Computed values

CrSb$_2$F [I4/mmm]; HSE06; computed bandgap 0.00 eV
HfNbMo$_6$ [P4/mmm]; HSE06; computed bandgap 0.00 eV
LaSb$_2$ [Cmce]; r2SCAN+rVV10; computed bandgap 0.00 eV [experiment: band gap 0 eV (a metal, no gap)]
CoNiInBi [Pmn2$_1$]; vdW-DF-C09; computed bandgap 0.00 eV
Gd$_2$Co$_3$Zn$_{14}$ [R-3m]; r2SCAN; computed bandgap 0.00 eV
C$_7$H$_6$BFO$_3$ [P-1]; r2SCAN+rVV10; computed bandgap 3.03 eV
Cu2Sb-type MnAlGe [P4/nmm], under biaxial strain of +1% in the (110) plane; HSE06; computed bandgap 0.00 eV [experiment: unstrained MnAlGe (P4/nmm): band gap 0 eV (metallic, no gap)]
ZnO [F-43m], uniaxial [001] strain of -2.4%; GW (G0W0 from r2SCAN); computed bandgap 2.26 eV [experiment: unstrained ZnO (zinc blende, F-43m): band gap 3.27 eV]